r2SCAN predicts that tetragonal MnAl₅ intermetallic (No. 140) has an electronic density of states at the Fermi level N(E_F) of 0.46 per eV per atom.
r2SCAN gives monoclinic Sr₈InGa₂ intermetallic (No. 12) an elastic constant C11 of 32.5 GPa, an elastic constant C12 of 11.5 GPa, an elastic constant C13 of 9.2 GPa, an elastic constant C22 of 39.8 GPa, an elastic constant C23 of 14.1 GPa and an elastic constant C33 of 37.6 GPa.
the RPA on formation and cohesion (on r2SCAN's orbitals) gives cubic LiZnP (lithium zinc phosphide) (No. 216) a cohesive energy in the random-phase approximation of 2.62 eV per atom and a random-phase-approximation (RPA) formation energy of -0.659 eV per atom.
r2SCAN gives rhombohedral Na₄Ce₃SnS₈ (sodium cerium tin sulfide) (No. 166) a modulus of the Ce atomic spin moment with SO coupling of 0.70 μB and a spin contribution to the total magnetic moment with SOC of 0.66 μB per formula unit.
r2SCAN predicts that monoclinic Ba₃Zn₂In₄ intermetallic (No. 12) has an incompressibility of 32 GPa.
r2SCAN predicts that cubic scandium fluoride has a cell volume per atom of 16.4 Å³/atom. In experiments on ScF3 (Pm-3m), the volume is 16.15 Å³/atom (300 K, diffraction).
r2SCAN gives orthorhombic Nb₁₄RhPd intermetallic (No. 65) an unscreened Drude plasma frequency ħω_p of 5.12 eV, an unscreened plasma energy (minimum over polarisation directions) of 4.49 eV, a position of the lowest plasmon resonance of 11.34 eV, a localized surface plasmon resonance quality factor −ε_1/ε_2 at 633 nm of 0.43, an opaque-surface solar absorptance α_sol of 30 % and a luminous transmittance of a 10 nm thick film of 18 %.
r2SCAN+rVV10 gives monoclinic K₂UZr₂Te₆ (potassium uranium zirconium telluride) (No. 12) a Fermi-level DOS projected onto U 6d orbitals (per eV per U atom) of 0.43, a Fermi-level DOS projected onto U 5f orbitals (per eV per U atom) of 0.34, a Fermi-level DOS projected onto Zr 4d orbitals (per eV per Zr atom) of 1.14, a Fermi-level DOS projected onto Te 5s orbitals (per eV per Te atom) of 0.003 and a Fermi-level DOS projected onto Te 5p orbitals (per eV per Te atom) of 0.082.
r2SCAN+rVV10 predicts that monoclinic PdPt₃Te₈ (palladium platinum telluride) (No. 12) has a CIE L* of 86, a CIE a* of -2, a b* (CIELAB color) of 1 and a CIE 1976 a,b chroma of 2.
r2SCAN+rVV10 gives monoclinic TlHgO (thallium mercury oxide) (No. 12) a CBM effective mass of 0.23 m_e.
r2SCAN gives the 193Ir Mössbauer spectrum of Sc4Ir2Cu3 (P-3m1) an isomer shift (IS) at the Ir site relative to Ir metal of 2.32 mm/s.
r2SCAN+rVV10 with HSE06 band edges gives the Ni(111)–InSe monolayer interface (remark: this method failed a lab check: a barrier's change between two contacts, against spectra) an n-type Schottky barrier of 0.385 eV and a p-type Schottky barrier of 2.03 eV.
r2SCAN gives trigonal CsSb(PO₄)₂ (No. 147) an elastic constant C15 of -0.2 GPa.
r2SCAN predicts that orthorhombic AgTa₃O₈ (silver tantalum oxide) (No. 72) has a largest principal value of the r2SCAN BTE lattice thermal conductivity tensor at 300 K of 3.70 W/m·K.
r2SCAN+rVV10 with HSE06 band edges gives Nb(110) on GaN(10−10) (wurtzite structure) an n-type Schottky barrier of 1.15 eV. In experiments on Nb on GaN, the Schottky barrier for electrons is 0.63 eV (n-type, ideality factor 1.5).
HSE06+D3(BJ) gives monoclinic GaI₂ (gallium diiodide) (No. 12) a cell volume per atom of 38.9 Å³/atom. As measured, GaI2 (R3c) has a volume of 39.97 Å³/atom (diffraction).
r2SCAN+rVV10 gives Rb5NaAs2 (P63/mmc) (remark: has imaginary modes; without LO-TO splitting) an ω_max(Γ) of 277 1/cm.
PBEsol predicts that hexagonal SrCdSi (strontium cadmium silicide) (No. 194) has a lowest zone-centre optic mode frequency (negative when imaginary) of 49.47 1/cm.
r2SCAN predicts that trigonal Cr₄VSe₈ (chromium vanadium selenide) (No. 164) has a magnetic moment per atom of 1.00 Bohr magnetons per atom.
r2SCAN+rVV10 with HSE06 band edges gives monoclinic TaAs₂(100)/orthorhombic GeSe(100) (remark: this method failed a lab check: a barrier's change between two metals on one substrate) an n-type Schottky barrier of 0.54 eV and a p-type Schottky barrier of 0.79 eV.
r2SCAN predicts that monoclinic Ba₃Sn₂Ge₄ (barium tin germanide) (No. 12) has a 4s-projected electron count per Ge site in the occupied bands of 1.6, a centre of gravity of the occupied Ge 4s states with respect to the Fermi energy of -8.58 eV, a 4p-projected electron count per Ge site in the occupied bands of 3.1 and a centre of gravity of the occupied Ge 4p states with respect to the Fermi energy of -2.91 eV.
r2SCAN gives SrGa2Sn (Pnma) a calculated fundamental gap including spin–orbit effects of 0.00 eV.
r2SCAN+U predicts that monoclinic Y₂AlVO₆ (yttrium aluminum vanadium oxide) (No. 14) has a magnetic moment per atom of 0.00 Bohr magnetons per atom.
HSE06+D3 gives tetragonal HgBr (mercurous bromide) (No. 139) a ρ of 7.292 g/cm3, an average nearest-neighbor distance ⟨d_NN⟩ of 2.556 Å, a cell parameter along the c axis of 11.25 Å and an average Br-site bond length (first coordination sphere) of 2.556 Å. When it is measured, the density is 7.51 g/cm³ and a = 4.666, c = 11.133 Å (β, Hg2Cl2 type).
PET-MAD-S 1.6 (machine-learned potential) predicts that Sc2GeS4 (C2/m) (remark: without LO-TO splitting) has an ω_max(Γ) of 324 1/cm.
r2SCAN predicts that trigonal CV₂ (No. 164) (uniaxially strained by +1.2% along [0001]) has a cell volume per atom of 10.8 Å³/atom. Measurements on unstrained CV2 (Pbcn) find a volume of 10.99 Å³/atom (diffraction).
r2SCAN predicts that trigonal Ta₃VGa₂C₂ (tantalum vanadium gallium carbide) (No. 156) has a cell volume per atom of 13.6 Å³/atom.
BEEF-vdW predicts that Lu2PbCl2 (R-3m) has an enthalpy of formation of -1.27 eV per atom.
r2SCAN gives WMoO6 (P21/c) an elastic constant C44 of 61.6 GPa, an elastic constant C55 of 68.0 GPa, an elastic constant C66 of 90.7 GPa, an elastic constant C15 of -0.9 GPa, an elastic constant C25 of -0.4 GPa and an elastic constant C35 of 1.7 GPa.
r2SCAN+U+rVV10 shifted to the HSE06 gap gives triclinic MnVCl₆ (manganese vanadium chloride) (No. 1) a static index of refraction (electronic only) of 2.17, an ε_∞ of 4.72, a n(589 nm) of 2.16, a long-wavelength birefringence of 0.280, a Δn(589 nm) of 0.698 and a direct optical absorption onset E_onset at 1 μm⁻¹ of 1.54 eV.
PBEsol gives tetragonal Ga₂SiS (No. 122) (uniaxially strained by +2% along [100]) (remark: without LO-TO splitting) an ω_max(Γ) of 398 1/cm.
r2SCANh predicts that kesterite copper zinc germanium sulfide has a cell volume per atom of 18.5 Å³/atom.